wurtzite InSb in P63mc, (10-10) surface, 4.0 Å film
functional: DFT-PBE
conduction band minimum below the vacuum level: 3.43 eV
expt.: InSb (zincblende, F-43m): surface electron affinity = 4.59 eV (298 K)

BCuMg2Ni5 in I4mm
functional: DFT-r2SCAN
net magnetic moment μ: 0.00 μB per atom

CInMg3 in Pm-3m
functional: DFT-r2SCAN
minimum optical phonon frequency ω_min at the Γ point (imaginary modes negative): 135.1 1/cm
electron-phonon coupling constant λ: 0.339
electron mean free path λ (300 K): 13.36 nm

hexagonal GaHoO3 in P63cm
functional: r2SCAN, of the electrons alone, at long wavelengths
refractive index (RI): 1.978
optical birefringence: 0.005

Tl2PoO3 in Pnma
functional: r2SCAN+rVV10
net magnetic moment μ: 0.00 μB per atom

TlYS2 in R-3m, on the lattice of KYS2
functional: PET-OMAD-S (machine-learned potential)
minimum optical phonon frequency ω_min at the Γ point (imaginary modes negative): 51.20 1/cm

CuIr in P4/mmm
functional: PW91
cell volume per atom: 13.4 Å^3/atom

As6Hg7O18 in R32
functional: DFT-r2SCAN
net magnetic moment μ: 0.00 μB per atom

dolomite-type B2O6SnSr
functional: HSE06@PBE
calculated VBM–CBM gap: 5.70 eV

Co3RuSi8 in Pm-3m
functional: DFT-PBE
DOS within ~0.4 eV of E_F: 0.460 states/eV per atom

dicalcium ferrite in I-42m
functional: r2SCAN+U+rVV10
maximum altermagnetic spin splitting: 0.56 eV
average AM spin splitting: 0.116 eV
E(lowest non-altermagnetic order) − E(lowest altermagnetic order): 35.5 meV per magnetic atom

BaCeTi2O6 in P4/mmm
functional: DFT-PBE
D_calc: 6.19 g cm⁻³
decomposition energy (negative if stable): -2 meV atom⁻¹
energy of cohesion: 6.69 eV/atom
Fermi-level density of states: 0.89 per eV per atom

BaCu2O2 in C2/m
functional: DFT-r2SCAN
cell volume per atom: 17.9 Å^3/atom
expt.: BaCu2O2 (I41/amd): volume = 16.48 Å³/atom (diffraction)

zinc blende cadmium telluride, +1.5% biaxial strain in (001), no Poisson relaxation
functional: RPBE
m_h* (harmonic average over directions): 0.152 mₑ
expt.: unstrained CdTe (F-43m): hole mass = 0.72 mₑ (of the heavy hole)

AgCl4Rb3 in Pm-3m
functional: DFT-PBEsol
formation energy per atom: -1.49 eV/atom

ordered K0.5Na0.5B5C in P4/nmm
functional: DFT-r2SCAN
D_calc: 2.36 g cm⁻³
decomposition energy (negative if stable): 2 meV atom⁻¹
energy of cohesion: 5.84 eV/atom

cobalt oxyhydroxide in R3m
functional: DFT-HSE06
calculated direct gap E_g^dir: 4.24 eV

Pd5SeTl in P4/mmm
functional: r2SCAN+rVV10
D_calc: 11.65 g cm⁻³
energy of cohesion: 4.16 eV/atom
Fermi-level density of states: 0.442 per eV per atom

HfSeS in P-3m1
functional: DFT-HSE06
calculated VBM–CBM gap: 1.43 eV

Mo2Nb3 in I4/mmm
functional: DFT-r2SCAN
formation energy per atom: -0.12 eV/atom

ScCuSn in F-43m
functional: DFT-PBEsol
compression modulus: 95 GPa

AlN6Sc5 in C2/m, Mn_Sc (site 1 of 3), substituted fraction x = 1/15
functional: PET-OMat-S (machine-learned potential)
substitution energy E_sub: 3.55 eV

C2FeV2 in Cmcm
functional: DFT-r2SCAN
net magnetic moment μ: 0.39 μB per atom

CsRbTc2Br6 in Fm-3m
functional: DFT-r2SCAN
cell volume per atom: 33.3 Å^3/atom

BaK2S4Sn in I-42m
functional: r2SCAN+rVV10
cell volume per atom: 31.2 Å^3/atom

NdPO4 in P6222
functional: a learned potential, on slabs that it relaxed and DFT didn't
flatness of the Wulff construction from slabs optimized with a machine-learned interatomic potential and not with DFT: 1
ECS sphericity from MLFF-relaxed slabs without DFT relaxation: 0.85

lithium monosilicide in I41/a
functional: r2SCAN+rVV10
cell volume per atom: 15.5 Å^3/atom
expt.: volume = 15.70 Å³/atom (293 K, diffraction)

rock salt strontium telluride in Fm-3m
functional: WC
average electron effective mass: 0.33 mₑ

ScAlN2 in P-4m2
functional: PBEsol on HSE06 bands + spin-orbit coupling
remark: doubtful
orientation-averaged electron mobility at 300 K: 276.8 cm2/V·s
electron mobility perpendicular to the c axis at 300 K: 295.9 cm2/V·s
c-axis electron mobility μ_n (300 K): 238.7 cm2/V·s
electron mobility at 300 K averaged over directions in the strained plane: 295.9 cm2/V·s
μ_e,⊥(300 K) along the strain-plane normal: 238.7 cm2/V·s

K2Cr2NF5 in P4/mmm
functional: r2SCAN+U
formation energy per atom: -2.38 eV/atom

titanium monoboride in Cmcm
functional: DFT-r2SCAN
calculated VBM–CBM gap: 0.00 eV
expt.: TiB (Pnma): band gap = 0 eV (a metal, no gap)

GeLaRu3Si in P63/mmc
functional: DFT (LDA)
formation energy per atom: -0.51 eV/atom